First-principles data

HSE06 hybrid DFT run on Sc₆SeS₅ (C2/m, #12), P dopant on a S site (site 2 of 3), sublattice concentration 1/20 finished: electronic density of states near the Fermi level (within about 0.4 eV) = 0.388 states/eV per atom
r²SCAN+U run on Be3Mn4Si3O12S (P-43n) finished: average vibrational frequency of the beryllium atoms = 672 1/cm, average vibrational frequency of the manganese atoms = 190 1/cm, average vibrational frequency of the silicon atoms = 596 1/cm, average vibrational frequency of the oxygen atoms = 519 1/cm, average vibrational frequency of the sulfur atoms = 241 1/cm
vdW-DF3-opt2 run on InSmBa₂Te₅ (Cmc2₁, #36) finished: volume = 36 Å^3/atom; vs lab value: volume 35.76 Å³/atom (153 K, diffraction)
r²SCAN+rVV10 run on GaHf₂N (P6₃/mmc, #194) (remark: without scattering by electrons; metallic, and in good metals electrons carry most of the heat; the lattice part leaves out scattering by electrons, so may be too high) finished: κe at 300 K (Wiedemann–Franz, r2SCAN) = 33.00 W/(m K), lattice thermal conductivity κa at 300 K from r2SCAN BTE calculations = 14.55 W/(m K), component of the lattice thermal conductivity tensor along b at 300 K (DFT-r2SCAN, BTE) = 14.55 W/(m K), κL,c(300 K) from DFT (r2SCAN) + phonon BTE = 10.22 W/(m K), average lattice thermal conductivity κL at 300 K without isotope scattering (Boltzmann transport equation, r2SCAN) = 13.39 W/(m K), largest principal value of the r2SCAN BTE lattice thermal conductivity tensor at 300 K = 14.55 W/(m K)